compound	symmetry	system	method	remark	result	measured
Sr$_{2}$Ca$_{8}$Mg intermetallic	No. 12	-	DFT-r2SCAN	-	formation energy per atom 0.0 eV per atom	-
barium silver silicide BaAgSi$_{2}$	No. 63	-	DFT-r2SCAN	metallic, and in good metals electrons carry most of the heat	K/G 1.56; speed of sound (longitudinal) 4.57 km s⁻¹; transverse elastic wave velocity v$_{t}$ 2.69 km s⁻¹; average elastic wave velocity v$_{m}$ 2.98 km s⁻¹; Debye temp. 310 K; theoretical minimum κ$_{L}$ 0.68 W/mK	-
La$_{2}$Cu$_{2}$O$_{2}$TeSe	No. 99	hole transport	HSE06+SOC	-	Seebeck coefficient at 600 K and a carrier concentration of 1e+18 cm⁻³ 558 μV K⁻¹; Seebeck coefficient at 600 K and a carrier concentration of 1e+19 cm⁻³ 362 μV K⁻¹; Seebeck coefficient at 600 K and a carrier concentration of 1e+20 cm⁻³ 187 μV K⁻¹; Seebeck coefficient at 600 K and a carrier concentration of 1e+21 cm⁻³ 78 μV K⁻¹	-
C$_{11}$H$_{12}$O$_{6}$	No. 2	-	r²SCAN+rVV10	-	second-order elastic constant C$_{44}$ 6.5 GPa; second-order elastic constant C$_{55}$ 9.5 GPa; second-order elastic constant C$_{66}$ 4.3 GPa; second-order elastic constant C$_{14}$ 2.1 GPa; second-order elastic constant C$_{15}$ -4.3 GPa; second-order elastic constant C$_{16}$ -3.4 GPa	-
CaMgLa$_{2}$ intermetallic	No. 225	-	DFT-HSE06	without LO-TO splitting	ω$_{max}$(Γ) 176 cm⁻¹	-
SiP2O7	P63/m	-	DFT-r2SCAN	-	electron Fröhlich parameter α$_{e}$ 1.86; electron-polaron binding energy E$_{b}$ 209 meV; effective mass of the electron polaron 0.75 m_0; α$_{h}$ 4.03; h⁺ polaron binding energy 465 meV; hole-polaron mass m$_{pol}$ 8.6 m_0	-
Zr$_{3}$Ni$_{4}$Ge$_{2}$Si$_{2}$	No. 71	+3% biaxial strain in the (010) plane, other dimensions held	r²SCAN-L	-	mean density of states in a window of roughly ±0.4 eV centred on E$_{F}$ 0.439 states/eV per atom	-
RuSe$_{2}$ (ruthenium diselenide)	No. 58	-	DFT-HSE06	-	computed bandgap 1.4 eV	RuSe2 (Pa-3): band gap 0.76 eV (single crystal, optical absorption)
CrRh2Ni9	P4/mmm	-	DFT-PBEsol	-	mean density of states in a window of roughly ±0.4 eV centred on E$_{F}$ 1.705 states/eV per atom; spin polarization P close to the Fermi level 4.61 %; Voigt–Reuss–Hill shear modulus 106.5 GPa; E$_{VRH}$ 277.9 GPa; elastic tensor component C$_{11}$ 324.2 GPa; elastic tensor component C$_{12}$ 197.1 GPa	-
Cu$_{3}$MoO$_{5}$(SO$_{4}$)	No. 62	-	DFT-r2SCAN	-	average electron effective mass 10.00 m_0	-
GdSiBO5	P31	-	DFT-r2SCAN	-	mean Gd Bader volume 14.3 Å3; mean Si Bader volume 2.8 Å3; mean B Bader volume 1.1 Å3; mean O Bader volume 13.5 Å3	-
cesium thallium niobium selenide CsTl$_{2}$NbSe$_{4}$	No. 121	-	DFT-PBEsol	-	hole effective mass (harmonic mean over directions) 0.534 m_0; Voigt–Reuss–Hill shear modulus 5.97 GPa; E$_{VRH}$ 16.21 GPa; elastic tensor component C$_{11}$ 52.85 GPa; elastic tensor component C$_{12}$ 9.24 GPa	-